DFT results

r2SCAN+rVV10 run on monoclinic C6H4N4S3 (space group No. 14) finished: closest C–H contact distance = 1.09 Å, closest C–N contact distance = 1.15 Å, closest C–S contact distance = 1.73 Å
r²SCAN run on tetragonal Ge3La2Rh4Ti (space group No. 115) finished: shear modulus of elasticity = 43.8 GPa, Young's modulus of elasticity = 119 GPa, lateral contraction ratio ν = 0.36, theoretical density = 8.50 g/cm3, bulk modulus B = 139 GPa, universal anisotropy index (5G_V/G_R + K_V/K_R − 6) = 0.11
r2SCAN+rVV10 with HSE06 band edges run on P4/mbm YB4(110) on P63mc AlN(10-10) (remark: this method failed a lab check: a barrier's change between two metals on one substrate) finished: n-type SBH = 2.71 eV, p-type SBH = 2.93 eV
HSE run on ordered Hf0.5Zr0.5O2 (space group No. 7), aluminum at the zirconium position complexed with lanthanum at the hafnium position, ordered alloy phase (remark: the host may rearrange around Al_Zr–La_Hf(+2); the host may rearrange around Al_Zr(+1); the host may rearrange around La_Hf(+2)) finished: association energy (Fermi level at the host's own trapped hole's level, > 0 is attractive) = 1.28 eV
r2SCAN+rVV10 with HSE06 band edges run on monoclinic ordered SrSe0.25S0.75 (space group No. 12), selenium self-interstitial, defect formation energy minimized over growth conditions finished: formation energy in the +2 charge state with the Fermi level at the valence band maximum = 1.22 eV, formation energy in the -1 charge state with the Fermi level at the valence band maximum = 5.54 eV
HSE run on GeO2 glass, hydrogen at the oxygen position (remark: this method missed its lab check; a learned potential made the glass; often inside a band) finished: spread (1σ) across sites of the vertical defect level above E_v for charge 0 to -1 = 0.11 eV
HSE06+D3 run on monoclinic Bi2CoCuO6 (space group No. 11) finished: magnetization M = 0.00 Bohr magnetons per atom
r2SCAN+rVV10 run on Pm-3m CoAl(110) on I4/mmm Pt2Si(112) finished: interfacial work of separation = 4.11 J/m^2, shortest distance across the interface = 2.33 Å, Φ(CoAl) − Φ(Pt2Si) = -0.285 eV
r²SCAN run on Ca2Pd3AlSi4 (space group P-4m2) finished: hyperbolic bandwidth = 0.00 eV, ⟨ε_2^inter⟩ (800–2500 nm) = 33
r²SCAN run on monoclinic Ba2Cu5Si4 (space group No. 12) (remark: elastically unstable) finished: stiffness coefficient c44 = -0.7 GPa, stiffness coefficient c55 = 51.3 GPa, stiffness coefficient c66 = 39.6 GPa, stiffness coefficient c15 = -16.8 GPa, stiffness coefficient c25 = 4.4 GPa, stiffness coefficient c35 = 7.5 GPa
r²SCAN run on rhombohedral KO2Y(10-14) surface (space group No. 166), O-terminated, with KY beneath, from the bulk band edges finished: surface ionization potential (IP) = 4.34 eV
an index that was given by hand run on tetragonal Ir2MgW (space group No. 123), gap: HSE06, wavelength: 365, period: 100, width: 30, height: 150 (remark: with an index that was given by hand) finished: wire-grid polarisation extinction ratio for 365 nm light = 29.1 dB, wire-grid transmittance T at λ = 365 nm = 66 %, n_film(365 nm) = 2.43, film k at 365 nm = 2.67
r²SCAN run on CoPt3 on ZnO(0001) finished: areal energy density of the interface = 1.51 J/m^2
r²SCAN run on orthorhombic Au3Pd (space group No. 59) finished: formation energy = -0.08 eV per atom [experimental value: Au3Pd (alloy, Fm-3m): formation enthalpy = -32 kJ/mol (298 K, direct reaction calorimetry)]
r2SCAN0 run on pyrophanite (MnO3Ti) finished: formation energy = -2.98 eV per atom [experimental value: formation enthalpy = -1350.7 kJ/mol (pyrophanite, 298 K)]
r²SCAN run on Y2Pt9In (space group P4/mmm) finished: atomic volume = 16.9 Å³/atom
r²SCAN run on κ-Ga2O3 (space group Pna21) finished: shear modulus of elasticity = 76.9 GPa, Young's modulus of elasticity = 205 GPa [experimental value: Ga2O3 (Pna21): Young's modulus = 256.1 GPa (film, (001) face, nanoindentation); Ga2O3 (β, C2/m): shear modulus = 88 GPa (single crystal)]
r²SCAN run on hexagonal Ca6GaN5 (space group No. 193) finished: conduction-band Fröhlich electron–phonon coupling constant = 1.24, polaronic binding energy of a conduction electron = 70 meV, electron polaron mass = 0.48 mₑ, mean energy of the longitudinal polar phonons = 56 meV
r2SCAN+rVV10 run on Fm-3m LaH2(110)/Pnma CaSc2O4(001) (remark: this method failed a lab check: work of separation) finished: interfacial work of separation = 0.99 J/m^2
r²SCAN run on trigonal Ga3N5W (space group No. 156) finished: theoretical density = 7.99 g/cm3, energy relative to competing phases = 111 meV/atom, cohesion energy = 4.97 eV per atom, DOS(E_F) = 0.02 per eV per atom
r2SCAN+rVV10 run on monoclinic PtRhSe4 (space group No. 10) finished: imaginary part of the dielectric constant due to interband transitions at 0.5 eV = 8.6, imaginary part of the dielectric constant due to interband transitions at 0.75 eV = 20, imaginary part of the dielectric constant due to interband transitions at 1 eV = 30, imaginary part of the dielectric constant due to interband transitions at 1.25 eV = 22, imaginary part of the dielectric constant due to interband transitions at 1.5 eV = 18, imaginary part of the dielectric constant due to interband transitions at 2 eV = 19
HSE run on GaLiO6Si2 clinopyroxene (space group No. 15), fluorine at the oxygen position, site (0.13, 0.26, 0.67), multiplicity 8, Wyckoff letter f (remark: The perfect crystal gains by a distortion that a defect or a carrier set off in another calculation, so it is probably unstable at 0 K, and these numbers are for the undistorted form) finished: ε(+/−) − E_v = 5.37 eV, E_c − ε(+/−) = 1.14 eV
r²SCAN run on tetragonal AlPt9V2 (space group No. 123) finished: calculated VBM–CBM gap = 0.00 eV
WC run on tetragonal B2V3 (space group No. 127) finished: electronic DOS in a window of about ±0.2 eV centered on the Fermi energy = 0.365 states/eV per atom